Calculated properties

r²SCAN+rVV10 run on Be1 Cs1 O4 V1 (space group F-43m) finished: atomic volume = 16.3 A^3/atom
PBE run on As1 Rh1 Y1 (space group P-62m) finished: atomic volume = 18.6 A^3/atom
PBEsol+D3(BJ) run on zinc-blende InP (space group F-43m), -0.75% (111) biaxial strain finished: atomic volume = 24.4 A^3/atom; vs expt.: unstrained InP (F-43m): volume = 25.03 Å³/atom (diffraction)
r²SCAN+rVV10 run on B1 Eu1 In1 S3 (space group P-6) finished: atomic volume = 23.5 A^3/atom
rev-vdW-DF2 run on Cl3 H3 O2 (space group Cm) finished: atomic volume = 17.2 A^3/atom
r²SCAN run on LiPd2GaO6 (space group P-31m) finished: atomic volume = 12.0 A^3/atom
GFN1-xTB (tight binding) run on Pt (space group Fm-3m) finished: atomic volume = 17.3 A^3/atom; vs expt.: volume = 15.09 Å³/atom (diffraction)
PBE run on Al1 Cs1 Te4 Zn2 (space group Ama2) finished: atomic volume = 37.9 A^3/atom